We ran r²SCAN on the Ti-Pd compound Ti5Pd [Cmmm] (uniaxial strain ε = +3% along [100]) and found that its maximum first-shell bond length around palladium is 2.765 Å and its ⟨ε⊥⟩ is -1.179 %.

We ran r²SCAN+rVV10 on a (0 0 1) slab of Mg2TeS [I-42d] (terminated by half a plane of Mg over TeS, from the bulk band edges) and found that its surface ionization potential is 6.48 eV.

We ran r²SCAN on cesium tin fluoride [Pnma] and found that its elastic tensor component C11 is 17.3 GPa, its elastic tensor component C12 is 14.3 GPa, its elastic tensor component C13 is 5.8 GPa, its elastic tensor component C22 is 68.9 GPa, its elastic tensor component C23 is 13.5 GPa and its elastic tensor component C33 is 31.2 GPa.

When Li2In2GeSe6 [Cc] is calculated with r²SCAN and r²SCAN+rVV10, the highest infrared-active longitudinal optical mode frequency is 331 cm-1.

When the Hf-Ti-Mo-Ir compound Hf2Ti2MoIr3 [I-4m2] is calculated with GGA-PBEsol (remark: doubtful: the average over energy may be far from the value at the Fermi level itself, and can even change the other way), the DOS near EF (about ±0.2 eV) is 0.492 states/eV per atom.

We ran r²SCAN on NiCo3As3S5 [R3] and found that its calculated energy band gap is 0.00 eV.

We ran r²SCAN on La2MgPdO6 (lanthanum magnesium palladium oxide) [P21/c] and found that its elastic tensor component C46 is -3.7 GPa.

We ran r²SCAN on amorphous Mg0.52Al0.35Si0.13O1.3 (remark: a learned potential made the glass) and found that its E_form is -2.955 eV per atom.

We ran HSE on BaGeN2 [Cmce] and found that its calculated direct band gap is 3.41 eV and its calculated band gap with SOC is 3.41 eV.

When the (210) surface of Nb3Ru5B2 [P4/mbm] (ending in 2 B (out of Ru2B2) over Ru) is calculated with r²SCAN, the work function φ is 4.63 eV.

We ran r²SCAN on the La-Y-Mg compound LaYMg [I4mm] and found that its unscreened intraband plasma energy is 2.72 eV, its lowest bare plasma energy over all polarisations is 2.19 eV, its lowest plasmon frequency is 10.58 eV, its Q_LSP (−ε′/ε″) at 633 nm is 0.22, its solar absorptivity of the opaque material is 38 % and its daylight transmittance of a 10 nm film is 23 %.

We ran r²SCAN on CmSi2 [I41/amd] and found that its unscreened intraband plasma energy is 3.97 eV, its lowest bare plasma energy over all polarisations is 3.59 eV, its lowest plasmon frequency is 16.04 eV, its Q_LSP (−ε′/ε″) at 633 nm is 0.31, its solar absorptivity of the opaque material is 37 % and its daylight transmittance of a 10 nm film is 27 %.

When the Mg-Mn-Sn compound Mg14MnSn [Amm2] is calculated with r²SCAN, the B0 is 42 GPa.

We ran r²SCAN on a (10-13) slab of Hf2BN [P-6m2] and found that its specific surface energy is 2.52 J m-2.

When La2MgCo [P4/mmm] is calculated with r²SCAN, the unscreened plasma frequency is 4.04 eV, the r.m.s. Fermi speed is 5.20 ×10⁵ m/s, the ρλ is 16.3 ×10⁻¹⁶ Ω m², the minimum plasma energy ħω_p is 3.21 eV, the largest principal plasma frequency is 4.40 eV and the product of resistivity and electron mean free path along the most favourable axis is 13.7 ×10⁻¹⁶ Ω m².

When Ca2LaTaO6 (calcium lanthanum tantalum oxide) [Pc] is calculated with r²SCAN, the mean Bader basin volume V_Bader of Ca is 11.7 Å³, the mean Bader basin volume V_Bader of La is 18.3 Å³, the mean Bader basin volume V_Bader of Ta is 8.9 Å³ and the mean Bader basin volume V_Bader of O is 14.3 Å³.

When the Mg-Rh-Pd compound Mg3Rh2Pd [Cmmm] is calculated with r²SCAN, the ρλ along the worst axis is 11.6 ×10⁻¹⁶ Ω m².

We ran r²SCAN on Ca3PbH2 (calcium lead hydride) [Cmcm] and found that its electron effective mass is 0.31 m₀.

We ran r²SCAN on the Mg-Ni compound Mg3Ni [Pnma] and found that its Ni-site Vzz is 1.23 ×10²¹ V/m², its (Vxx − Vyy)/Vzz at the Ni site is 0.24, its unsigned quadrupole coupling constant (QCC) of Ni is 4.83 MHz and its highest pure quadrupole resonance frequency of nickel is 2.44 MHz.

We ran r²SCAN on the Sc-Ti-Ni compound ScTi2Ni2 [P4/mbm] and found that its average interband ε₂ between 800 and 2500 nm is 48.

When Sc3Ni7P4 (scandium nickel phosphide) [C2/m] is calculated with r²SCAN, the slope of ln(magnetic moment) vs. ln(volume) is 3.52 and the modulus of hydrostatic compression is 174 GPa.

We ran r²SCAN+U on BiFeO3 [C2/c] and found that its average QTAIM charge of Bi is 1.93 e, its average QTAIM charge of Fe is 1.91 e and its average QTAIM charge of O is -1.28 e.

We ran r²SCAN and r²SCAN+rVV10 on Ga2Se5 [I4/m] and found that its highest infrared-active longitudinal optical mode frequency is 271 cm-1.

We ran r²SCAN+rVV10 on a film of Zr3O(10-11) [R-3c] on YMg(110) [Pm-3m] and found that its work of interfacial separation is 2.38 J m-2, its shortest nearest-neighbor distance across the interface is 2.39 Å and its ΔΦ (film relative to the substrate) is -0.50 eV.

When C5H10Ag2N4S2 [P2/c] is calculated with r²SCAN+rVV10, the N–H nearest-neighbor distance is 1.02 Å, the C–H nearest-neighbor distance is 1.09 Å, the C–N nearest-neighbor distance is 1.17 Å, the C–S nearest-neighbor distance is 1.64 Å and the Ag–N nearest-neighbor distance is 2.16 Å.

We ran Eliashberg theory (on r²SCAN's linear response, with PBEsol's spin-orbit correction) on the Mg-Hf-Ir compound Mg3HfIr4 [P4/mmm] and found that its r2SCAN electronic specific heat coefficient γ, including any spin-orbit correction is 7.53 mJ/(mol K²), its anisotropic Migdal–Eliashberg critical temperature Tc (r²SCAN, SOC-corrected where applicable) is 0.0 K, its electron-phonon coupling parameter λel-ph is 0.17, its r2SCAN superconducting transition temperature from isotropic Eliashberg theory including any spin-orbit correction is 0.0 K, its λ × mean-squared phonon energy from r2SCAN (SOC correction included, if any) is 52 meV² and its ω_log is 13.4 meV.

When β-GaSe [P63/mmc] (+1% uniaxial strain along [11-20]) is calculated with SCAN0, the calculated minimum direct band gap is 2.679 eV. In experiments on unstrained GaSe (P63/mmc), the smallest direct gap is 1.97 eV (powder, diffuse reflectance).

We ran HISS on AgAuN4Te2 [P-1] (+0.75% uniaxial strain along [010]) and found that its calculated energy band gap is 0.69 eV.

We ran r²SCAN on Hf3Pd [Cmcm] and found that its formation energy from the elements is -0.33 eV per atom.

When the V-Ag-Au compound VAgAu2 [P4/mmm] is calculated with r²SCAN, the V-site Vzz is -0.75 ×10²¹ V/m², the (Vxx − Vyy)/Vzz at the V site is 0.00, the unsigned quadrupole coupling constant (QCC) of V is 0.941 MHz, the highest pure quadrupole resonance frequency of vanadium is 0.202 MHz, the Ag-site Vzz is 2.20 ×10²¹ V/m² and the (Vxx − Vyy)/Vzz at the Ag site is 0.00.

We ran GGA-PBEsol on La3CuO6 (lanthanum copper oxide) [P2/m] and found that its θD^el is 392.9 K.

When the Ta-V-Sn compound TaVSn [Imma] is calculated with MACE-MPA-0 (machine-learned potential) (remark: without LO-TO splitting), the highest-frequency Γ mode without LO–TO splitting is 317 cm-1.